Simulation summary

With PBEsol+DMFT at 600 K, paramagnetic, we obtain for double perovskite RuCrSr2O6 [Fm-3m] (double counting: following, kelvin: 600) a DMFT bandgap E_g in the PM phase of 1.3 eV, a maximum persistent local magnetic moment along one axis in the paramagnetic state (DMFT) of 2.8 μB and a largest equal-time local moment ⟨m_z²⟩^(1/2) from dynamical mean-field theory (DMFT) of 3.00 μB.

With DFT (PBEsol), we obtain for YAl2 (yttrium dialuminide) [P63/mmc] (wavelength: 633, thickness: 10) a mean absorption cross section per unit volume of a small sphere in water at wavelengths from 700 to 1350 nm of 4.7 μm² per μm³ and an avg. imaginary dielectric constant from band-to-band transitions (800–2500 nm) of 36.2.

Calculations on Li3VO4 (lithium orthovanadate) [I-42m] with DFT (r2SCAN) yield a total magnetic moment per atom of 0.0 μB per atom.

With r²SCAN+rVV10, we obtain for WHf3N [Cmcm] a density of 14.65 g cm⁻³, a signed distance to the hull of all other phases (positive above) of 213 meV/atom, a cohesive energy (E_coh) of 7.35 eV per atom and a density of states at the Fermi energy of 0.75 per eV per atom.

With DFT (r2SCAN), we obtain for Ta3Ti3Si2B [P-62m] (spin-restricted) a volume of 15 Å³ per atom.

Calculations on RbScS2 [R-3m] with GW (G0W0@PBE) yield a computed direct band gap of 4.158 eV.

With PET-OMat-S (machine-learned potential), we obtain for shandite-type Sn2Ni3S2 [R-3m] (ε_biax = +0.75% in the (0001) plane) a volume of 17 Å³ per atom. In experiments on unstrained Sn2Ni3S2 (R-3m), the volume is 16.25 Å³/atom (diffraction).

With DFT (r2SCAN), we obtain for CdHg6Sb [I4/mmm] a total magnetic moment per atom of 0.0 μB per atom.

With DFT-LDA, we obtain for a (0001)-oriented surface of Ti3Zn2O8 [R-3m] (14.1 Å thick film) a surface electron affinity of 4.8 eV.

Calculations on HgBi2O2Se2 [C2/m] with HSE06+D3 yield a volume of 20 Å³ per atom.

With DFT (r2SCAN), we obtain for FeCsH3 [P63/mmc] (remark: the magnetic order is undecided) a total magnetic moment per atom of 0.0 μB per atom.

Calculations on Na3SbTe3 [P31m] with r²SCAN+rVV10 yield a volume of 33 Å³ per atom.